Task: estimate the r2SCAN meta-GGA result for Zr2HfC3 [P-3m1].
Answer: highest phonon frequency 684 cm-1, mean phonon frequency 369 cm-1, Debye temperature of the mean phonon frequency 708 K, widest phonon gap 96 cm-1, zero point energy 68.7 meV/atom and isochoric specific heat at 298 K 0.284 J/(g K)

Q: What does r2SCAN meta-GGA give for NiFe4Nb [F-43m]?
A: The absorption of a small sphere in water (400 to 700 nm) is 13 μm²/μm³ and the absorption of a small sphere in water (700 to 1350 nm) is 3.4 μm²/μm³.

Task: estimate the r2SCAN meta-GGA result for ZnCu2CaBa2O6 [P4/mmm].
Answer: mean spins with what they induce (Cu) 0.58 μB

Task: estimate the r2SCAN meta-GGA result for InMg2Ca3 [Cmmm].
Answer: bulk modulus 30 GPa

Q: What does r2SCAN meta-GGA give for A15 IrTi3?
A: The highest phonon frequency is 324 cm-1, the mean phonon frequency is 169 cm-1, the Debye temperature of the mean phonon frequency is 324 K, the widest phonon gap is 0 cm-1, the zero point energy is 31.4 meV/atom and the isochoric specific heat at 298 K is 0.279 J/(g K).
Experimentally, it has a Debye temperature of 238 K (A15).

Q: What does r2SCAN meta-GGA give for a (0001) slab of Mn2Hf [P63/mmc] (terminated by 3 Mn, with Hf beneath)?
A: The work function is 4.28 eV.

Q: What does r2SCAN meta-GGA give for MoKO2F3 [Imma]?
A: The mean electron mass is 4.40 electron masses.

Q: What does r²SCAN+rVV10 give for C4H2KN5O6 [P21/c]?
A: The field gradient Vzz (K) is -1.64 ×10²¹ V/m², the field gradient's asymmetry (K) is 0.84, the quadrupole coupling size (K) is 2.39 MHz and the highest NQR line (K) is 1.33 MHz.

Task: estimate the r2SCAN meta-GGA result for BeNb2B [Amm2].
Answer: permittivity at 633 nm (ε1) 5.4 and permittivity at 633 nm (ε2) 21

Q: What does rVV10 give for TaSn2Se4Te2 [C2/m]?
A: The density of states within about 0.2 eV of the Fermi level is 0.504 states/eV per atom.

Task: estimate the r²SCAN+U shifted to the HSE06 gap result for VMg3Cs2F12 [C2/m].
Answer: onset of direct absorption at 1 per μm 4.95 eV, theoretical onset above band gap 1.52 eV, onset of direct absorption at 10 per μm 5.02 eV, direct absorption at 589 nm 0.00 per μm and efficiency of an ideal solar cell 0.5 μm thick by direct absorption 0.0 %

Task: estimate the r²SCAN+U result for VMg2O4 [I41/amd].
Answer: gap slope with pressure 0.8 meV/GPa, theoretical gap slope with log volume -0.14 eV, theoretical least direct gap slope with log volume -0.21 eV, log moment slope with log volume 0.23 and hydrostatic bulk modulus 169 GPa

Q: What does r2SCAN meta-GGA give for Cu2Pt3Rh [P4/mmm]?
A: The unscreened plasma energy of free electrons is 6.28 eV, the least unscreened plasma energy over polarisations is 5.44 eV, the plasmonic quality −ε1/ε2 at 633 nm is 0.69, the sunlight absorbed by an opaque piece is 26 %, the daylight through a 10 nm film is 20 % and the width of hyperbolic range is 0.00 eV.

Task: estimate the SOGGA11 result for AlNiCoNb [F-43m] (ε_biax = -1.5% in the (001) plane).
Answer: orbital moment of the most magnetic element 0.025 μB, energy relative to the unstrained cell 1.713 meV/atom and mean in-plane stress, positive in tension -1.083 GPa

Task: estimate the r²SCAN+rVV10 result for Au(001) on TaB(111) (CrB structure).
Answer: work of separation 3.21 J/m², work of adhesion (at most twice the metal's surface energy) 2.79 J/m², contact angle 0 degrees and spacing 1.96 Å

Q: What does r²SCAN+rVV10 give for ScAs(100) grown on ZrGeTe4(010) (remark: this method failed a lab check: work of separation)?
A: The work of separation is 0.36 J/m².

Q: What does PET-OMat-S (machine-learned potential) give for cotunnite-type ZrO2 [Pnma]?
A: The volume is 10.3 Å³ per atom.
In experiments on ZrO2 (P21/c), the volume is 11.74 Å³/atom (diffraction).

Task: estimate the r2SCAN meta-GGA result for MnV2Te4 [C2/m].
Answer: elastic constant (C46) 1.2 GPa

Task: estimate the HSE06 hybrid DFT result for C7H17Br2MnNO4 [P21].
Answer: theoretical least direct gap 5.12 eV

Q: What does r²SCAN+U give for CaNi3P4O14 [P21/c]?
A: The nearest neighbours (P–O) is 1.51 Å, the nearest neighbours (Ni–O) is 2.04 Å and the nearest neighbours (Ca–O) is 2.43 Å.

Q: What does r2SCAN meta-GGA give for calcium metagermanate perovskite [Pnma]?
A: The mean phonon frequency (Ca) is 228 cm-1, the mean phonon frequency (Ge) is 277 cm-1 and the mean phonon frequency (O) is 445 cm-1.

Q: What does r2SCAN meta-GGA give for HfYGe [P4/nmm]?
A: The density is 8.25 g/cm³, the energy above competing phases is 34 meV/atom, the cohesive energy is 5.53 eV/atom and the states at Fermi level is 0.58 per eV per atom.

Q: What does DFT (PBEsol) give for RbAuI3 [C2/m]?
A: The theoretical band gap is 0.45 eV.
Measurements on it find a band gap of 1.11 eV (distorted double perovskite, monoclinic, powder absorption spectroscopy).

Q: What does r2SCAN meta-GGA give for half-Heusler PtScSb [F-43m]?
A: The highest phonon frequency is 267 cm-1, the highest longitudinal phonon frequency at gamma is 236 cm-1, the mean phonon frequency is 159 cm-1, the Debye temperature of the mean phonon frequency is 305 K, the widest phonon gap is 54 cm-1 and the zero point energy is 29.6 meV/atom.

Task: estimate the r2SCAN meta-GGA result for Zn2Mg3Sc2 [Cmmm].
Answer: states at the Fermi level 0.61 per eV per atom

Q: What does HSE06 hybrid DFT give for Ga2Ac2Te [R-3m]?
A: The theoretical band gap is 0.00 eV.

Q: What does r²SCAN+rVV10 give for CrP2S6 [R3]?
A: The site moments (Cr) is 2.59 μB.

Q: What does r2SCAN meta-GGA give for Fe17Pr2N3 [R-3m]?
A: The field gradient Vzz (N) is -2.42 ×10²¹ V/m², the field gradient's asymmetry (N) is 0.01, the quadrupole coupling size (N) is 1.20 MHz and the highest NQR line (N) is 0.901 MHz.

Task: estimate the HSE06+D3 result for a sheet of WMoSSe3 [P21/m] (2 layers).
Answer: theoretical band gap 1.85 eV

Task: estimate the r2SCAN meta-GGA result for Bi5O2S5 [C2/m].
Answer: elastic constant (C44) 6.6 GPa, elastic constant (C55) 14.7 GPa, elastic constant (C66) 30.6 GPa, elastic constant (C15) 1.4 GPa, elastic constant (C25) 2.6 GPa and elastic constant (C35) 2.9 GPa

Q: What does r²SCAN with spin–orbit coupling give for holes in HgCdTe2 [Cm] (remark: The undoped crystal's own electrons and holes change the coefficient by 10 μV/K or more up to 10¹⁸ per cm³ at 300 K, up to 10¹⁹ at 600 K and up to 10²⁰ at 900 K, and the second set's often at heavier doping and lower temperature too. Those values, of which some even have their sign reversed, hang on the gap, and on giving electrons and holes the same relaxation time. r2SCAN usually makes a gap too narrow. HSE06 gives these bands a gap of 0.45 eV)?
A: The Seebeck coefficient at 900 K (doping 1e+18 per cm³) is -89 μV/K, the Seebeck coefficient at 900 K (doping 1e+19 per cm³) is 56 μV/K, the Seebeck coefficient at 900 K (doping 1e+20 per cm³) is 212 μV/K and the Seebeck coefficient at 900 K (doping 1e+21 per cm³) is 78 μV/K.

Q: What does HSE06 hybrid DFT give for Sn2HgBeAs4 [I-42m] (temperature: 300)?
A: The share of the heat-carrying phonons' scattering that is by four-phonon collisions at 300 K by the Boltzmann equation in HSE06 is 15.1 % and the free path beyond which half of the heat is carried at 300 K by the Boltzmann equation in HSE06 is 97.4 nm.